Calculated properties

CuMg₂InS₄ in I4̄2m, tetragonal, vacancy on the magnesium sublattice (V_Mg), under the most favorable growth conditions for the defect / r2SCAN with HSE06 band edges (remark: further charges may be stable) / formation energy for E_F in the middle of the band gap: 1.32 eV
Ac4AlTe3 in Pm-3m / r2SCAN+rVV10 / Im ε_inter at ħω = 0.5 eV: 43 / Im ε_inter at ħω = 0.75 eV: 27 / Im ε_inter at ħω = 1 eV: 24 / Im ε_inter at ħω = 1.25 eV: 13 / Im ε_inter at ħω = 1.5 eV: 8.6 / Im ε_inter at ħω = 2 eV: 7.5
NaCoBr₃ in Ama2, orthorhombic / HSE / calculated minimum direct band gap: 4.01 eV
CdIn₂Se₄ in I4̄2m, tetragonal / HSE06+SOC / thermoelectric power of the undoped crystal at 900 K with density-of-states scattering: -872 uV/K
CaWF₅ in C2/c, monoclinic / HSE / high-frequency relative permittivity: 2.22 / optical refractive index: 1.49 / Δn: 0.025 / normal-incidence reflectivity from ε_∞: 0.039 / high-frequency polarizability α_∞: 7.70 Å³ per formula unit
Ba₃Mn₂O₈ in R3̄m, rhombohedral / r2SCAN+U / hole effective mass m_h* in the (001) plane: 7.1 mₑ / hole effective mass along c: 12 mₑ
pyrochlore Sc₂Si₂O₇ in Fd3̄m, cubic, holes in the valence band / r2SCAN+SOC / absolute Seebeck coefficient S(T = 900 K) at doping level N = 1e+18 cm⁻³: 849 uV/K / absolute Seebeck coefficient S(T = 900 K) at doping level N = 1e+19 cm⁻³: 651 uV/K / absolute Seebeck coefficient S(T = 900 K) at doping level N = 1e+20 cm⁻³: 452 uV/K / absolute Seebeck coefficient S(T = 900 K) at doping level N = 1e+21 cm⁻³: 253 uV/K
Y₂Te₃ in C2/m, monoclinic, evaluated at temperature T = 300 K / r2SCAN+rVV10 / wavenumber below which vibrational modes carry 50% of the heat current: 34 cm-1 / wavenumber below which vibrational modes carry 90% of the heat current: 103 cm-1
MgTiSi2O7 in C2 / r²SCAN / a-axis length: 6.440 Å / unit-cell edge length b: 8.128 Å / c-axis lattice parameter: 4.658 Å / mass per unit volume: 3.374 g/cm³ / mean distance to the closest neighbouring atom: 1.686 Å / cell angle beta (conventional cell): 104.1 °
HoMgNi in Cmcm, orthorhombic, (101) facet, spin-restricted / r²SCAN / electron work function: 3.63 eV
AuAsTe in Cm, monoclinic / HSE06+D3(BJ) / softest optical mode frequency at q = 0 (negative if unstable): 52.15 cm-1
Cs₂AgAuTiS₄ in C222, orthorhombic, under 1 GPa / HSE / calculated min. direct gap: 2.821 eV
orthorhombic BaVS₃ in Cmc2₁, orthorhombic, (010) facet, S-terminated, with Ba beneath / r²SCAN / magnetization integrated within the sphere around each topmost V atom: 0.89 μ_B
YAgO₂ in P6₃/mmc, hexagonal, evaluated at temperature T = 600 K / r²SCAN / force from third-order IFCs as % of that from second-order IFCs at classical thermal displacements: 27 / 100 × τ_4ph⁻¹/τ_total⁻¹ for heat-carrying modes: 26 / wave-like tunneling share of κ_L in percent: 3
FeCo in Amm2, orthorhombic / MACE-MPA-0 (machine-learned potential) / mean atomic volume: 11.6 Å³/atom; vs lab value: FeCo (Pm-3m): volume 11.66 Å³/atom (diffraction)
CuNb(PO₄)₂ in P2₁/m, monoclinic, evaluated at temperature T = 600 K / r²SCAN / force from third-order IFCs as % of that from second-order IFCs at classical thermal displacements: 19 / 100 × τ_4ph⁻¹/τ_total⁻¹ for heat-carrying modes: 30 / wave-like tunneling share of κ_L in percent: 27
La₂Rh in P3̄m1, trigonal / HSE / calculated band gap: 0.00 eV
Mo₂CoPt in Pmmm, orthorhombic / r²SCAN / L* value: 84 / CIELAB a*: 1 / CIELAB b* (+ yellow, − blue): 2 / CIELAB chroma: 2
As2O5 in P212121 / r²SCAN / c_V(298 K): 0.515 J/(g K)
Ca₂YAu₃ in Cmmm, orthorhombic / r2SCAN+rVV10 / shear elastic modulus: 28 GPa / modulus of elasticity: 74 GPa
ZnAu₂(SO₄)₄ in Fdd2, orthorhombic / r²SCAN / per-atom electron population of the occupied O(2p) states: 4.8 / occupied O 2p band centre relative to the VBM: -3.20 eV
InGa₂ in Imma, orthorhombic / r²SCAN / ΔE_f: 0.06 eV atom⁻¹
ThCo2Si2 in I4/mmm / r²SCAN / N(E_F): 0.52 per eV per atom
Ag₂HgO₂ in P4₃2₁2, tetragonal / HSE06, of the electrons alone, at long wavelengths / Δn: 0.254 / optical refractive index: 2.353
NaAgSnBr₄ in Imma, orthorhombic / r2SCAN+rVV10 / effective mass of electrons along the crystallographic b axis: 0.36 mₑ / electron mass parallel to the a-axis: 0.58 mₑ / electron m* (∥ c): 0.76 mₑ
Au₂Bi₃ in C2/c, monoclinic / r2SCAN+rVV10 / Im ε_inter at ħω = 0.5 eV: 143 / Im ε_inter at ħω = 0.75 eV: 101 / Im ε_inter at ħω = 1 eV: 73 / Im ε_inter at ħω = 1.25 eV: 50 / Im ε_inter at ħω = 1.5 eV: 35 / Im ε_inter at ħω = 2 eV: 19
amorphous Zn77Ge13W10 oxide / r2SCAN+rVV10 (remark: a learned potential made the glass; this method failed its lab check; its conductivities tend to be low) / AF thermal conductivity at 300 K: 0.677 W/mK / α(300 K): 0.261 mm²/s
K₅Sc₃F₁₄ in P4/mnc, tetragonal / r²SCAN / ΔE_f: -3.75 eV atom⁻¹
La₃IrPd₂Sn₃ in P6̄2m, hexagonal, (101̄0) facet, t_film = 6.5 Å / BEEF-vdW (remark: doubtful: it includes the strain energy of another functional's geometry) / surface energy γ: 1.05 J/m^2
Ba₂In₂As₃ in C2/m, monoclinic / r2SCAN+rVV10 / mean atomic volume: 30.4 Å³/atom
Pd₃AuZn₈ in C2/m, monoclinic / r²SCAN / Zn–Zn nearest-neighbor distance: 2.48 Å / minimum palladium–zinc bond distance d_min: 2.62 Å / minimum gold–zinc bond distance d_min: 2.73 Å
CuIn₃P₂Te₂ in P4̄m2, tetragonal, vacancy on the tellurium sublattice (V_Te), under the most favorable growth conditions for the defect / r2SCAN+rVV10 with HSE06 band edges / formation energy for E_F in the middle of the band gap: 1.45 eV